{"formula": "Mg3HgS4", "sg": "P-43m", "case": "at 2 GPa", "xc": "GW (G0W0 from PBE)", "computed smallest direct gap [eV]": 3.331}
{"formula": "MgBeGe2P4", "sg": "I-4", "xc": "r2SCANh", "computed smallest direct gap [eV]": 2.087}
{"formula": "K2CdGeS4", "sg": "C2", "xc": "DD-RSH-CAM", "computed smallest direct gap [eV]": 4.235}
{"formula": "orthorhombic barium disilicide", "case": "+0.8% equibiaxial strain in (010)", "xc": "PBEsol", "computed smallest direct gap [eV]": 0.767, "expt.": "BaSi2 (Pnma): smallest direct gap 1.39 eV (film, 500 nm, 295 K, direct absorption edge from photocurrent spectrum)"}
{"formula": "InAlS3", "sg": "P63/mmc", "xc": "WC", "computed smallest direct gap [eV]": 1.157}
{"formula": "SrLaAuSTe2", "sg": "Cmcm", "case": "+1.6% equibiaxial strain in (001)", "xc": "r2SCAN+rVV10", "computed smallest direct gap [eV]": 1.045}
{"formula": "ZrSn3S7Se", "sg": "P3m1", "xc": "HISS", "computed smallest direct gap [eV]": 2.215}
{"formula": "RbLiGeF6", "sg": "P312", "xc": "PBEsol", "computed smallest direct gap [eV]": 6.292}